Computed values

According to PET-MAD-S 1.6 (machine-learned potential), fluorite-type SrCl2 in No. 225 ((110)-plane biaxial strain: +1%) has a mean atomic volume of 28.7 Å³/atom. In experiments on unstrained SrCl2 (Fm-3m), the volume is 28.23 Å³/atom (diffraction).
At the SevenNet-0 (machine-learned potential) level, YScInN3 in C2/m (C2/m order with 57% unlike pairs) shows a mean atomic volume of 13.2 Å³/atom.
According to r2SCAN, Li2CrMn3As3 in C2/m has a mean atomic volume of 18.0 Å³/atom.
At the r²SCAN+rVV10 level, Hf2Pd in No. 139 shows a mean atomic volume of 19.0 Å³/atom. Experiment gives it a volume of 19.48 Å³/atom (diffraction).